Q: What does PBEsol+DMFT give for Ru2BiO6 in P-31m (+3% biaxial strain in the (0001) plane, other dimensions held)?
A: The linear specific heat coefficient γ is 73.755 mJ/(mol K²).

Task: estimate the r2SCAN+rVV10 result for amorphous Ta64Ba36 oxide (remark: a learned potential made the glass).
Answer: vibrational entropy at 300 K 2.89 k_B per atom and zero-point energy per atom 64.3 meV/atom

Task: estimate the r2SCAN, harmonic result for Mg3N3OTa in R3m.
Answer: upper-to-lower edge frequency ratio of the lowest phonon band gap (r2SCAN, 1 if no gap) 1.15, zero-point energy (ZPE) calculated with r2SCAN 74.9 meV/atom and vibrational contribution to the entropy at 298 K using the r²SCAN functional 121.6 J/(mol K)

Q: What does DFT (r2SCAN) give for As4La2PdPt3 in P-4m2?
A: The E_hull is 39 meV/atom, the cohesive energy (E_coh) is 5.10 eV per atom, the density of states at the Fermi level is 0.26 per eV per atom, the band value of the electronic specific heat coefficient is 6.1 mJ/(mol K²), the mass per unit volume is 10.65 g/cm³ and the ΔE_f with SOC is -1.034 eV per atom.

Q: What does DFT (r2SCAN) give for BaF6Ir in R-3?
A: The heat capacity C_v at 50 K is 45.6 J/(mol K), the heat capacity C_v at 100 K is 94.4 J/(mol K), the heat capacity C_v at 200 K is 144.8 J/(mol K), the heat capacity C_v at 298 K is 168.0 J/(mol K), the heat capacity C_v at 600 K is 190.4 J/(mol K) and the heat capacity C_v at 1000 K is 196.0 J/(mol K).

Task: estimate the DFT-PBEsol result for HfTiO4 in I41/amd.
Answer: mean coefficient of linear thermal expansion at T = 300 K 3.178 ×10⁻⁶ K⁻¹, mean Gruneisen parameter ⟨γ⟩ (300 K) 0.767, constant-pressure heat capacity at 300 K 113.04 J/(mol K) and entropy (298.15 K) 122.04 J/(mol K)

Task: estimate the DFT (r2SCAN) result for As4BaMg4Sr in C2/m.
Answer: mean coefficient of linear thermal expansion at T = 300 K 12.49 ×10⁻⁶ K⁻¹, mean Gruneisen parameter ⟨γ⟩ (300 K) 1.284, constant-pressure heat capacity at 300 K 237.2 J/(mol K) and entropy (298.15 K) 330.5 J/(mol K)

Q: What does DFT (r2SCAN) give for Al8Co4Sc in I4/mmm?
A: The E_hull is 57 meV/atom, the cohesive energy (E_coh) is 4.43 eV per atom, the density of states at the Fermi level is 0.54 per eV per atom, the band value of the electronic specific heat coefficient is 16.5 mJ/(mol K²) and the mass per unit volume is 4.64 g/cm³.

Task: estimate the DFT (r2SCAN) result for AuNNb3 in Cmcm.
Answer: E_hull 56 meV/atom, cohesive energy (E_coh) 6.15 eV per atom, density of states at the Fermi level 0.61 per eV per atom, band value of the electronic specific heat coefficient 7.25 mJ/(mol K²), mass per unit volume 10.62 g/cm³ and ΔE_f with SOC -0.670 eV per atom

Task: estimate the PBEsol+DMFT result for D019 Ni3Sn.
Answer: linear specific heat coefficient γ 7.036 mJ/(mol K²)
Experiment gives it a Sommerfeld coefficient of 9 mJ/(mol K²) (from the heat capacity, on a polycrystal).

Q: What does DFT (r2SCAN) give for Ca2S3Sr in P-3m1?
A: The vibrational entropy at 50 K is 11.4 J/(mol K), the vibrational entropy at 100 K is 50.4 J/(mol K), the vibrational entropy at 200 K is 126.0 J/(mol K), the vibrational entropy at 298 K is 180.0 J/(mol K), the vibrational entropy at 600 K is 280.2 J/(mol K) and the vibrational entropy at 1000 K is 355.8 J/(mol K).

Task: estimate the r2SCAN, harmonic result for BiNaS2 in C2/c.
Answer: upper-to-lower edge frequency ratio of the lowest phonon band gap (r2SCAN, 1 if no gap) 1, zero-point energy (ZPE) calculated with r2SCAN 27.9 meV/atom and vibrational contribution to the entropy at 298 K using the r²SCAN functional 148.4 J/(mol K)

Task: estimate the DFT (r2SCAN) result for La3RhSi3 in C2/m.
Answer: E_hull 55 meV/atom, cohesive energy (E_coh) 5.32 eV per atom, density of states at the Fermi level 0.68 per eV per atom, band value of the electronic specific heat coefficient 11.27 mJ/(mol K²) and mass per unit volume 6.01 g/cm³

Task: estimate the DFT (r2SCAN) result for Br2Cu3O4Ra2 in I4/mmm.
Answer: E_hull 5 meV/atom, cohesive energy (E_coh) 4.21 eV per atom, density of states at the Fermi level 0.15 per eV per atom, band value of the electronic specific heat coefficient 3.8 mJ/(mol K²), mass per unit volume 5.91 g/cm³ and ΔE_f with SOC -1.607 eV per atom

Q: What does DFT (r2SCAN) give for natrotantite (Na2O11Ta4)?
A: The heat capacity C_v at 50 K is 61 J/(mol K), the heat capacity C_v at 100 K is 148 J/(mol K), the heat capacity C_v at 200 K is 264 J/(mol K), the heat capacity C_v at 298 K is 325 J/(mol K), the heat capacity C_v at 600 K is 391 J/(mol K) and the heat capacity C_v at 1000 K is 411 J/(mol K).

Q: What does DFT (r2SCAN) give for AlGaLa in Pnma?
A: The E_hull is 77 meV/atom, the cohesive energy (E_coh) is 4.07 eV per atom, the density of states at the Fermi level is 0.54 per eV per atom, the band value of the electronic specific heat coefficient is 3.81 mJ/(mol K²) and the mass per unit volume is 5.56 g/cm³.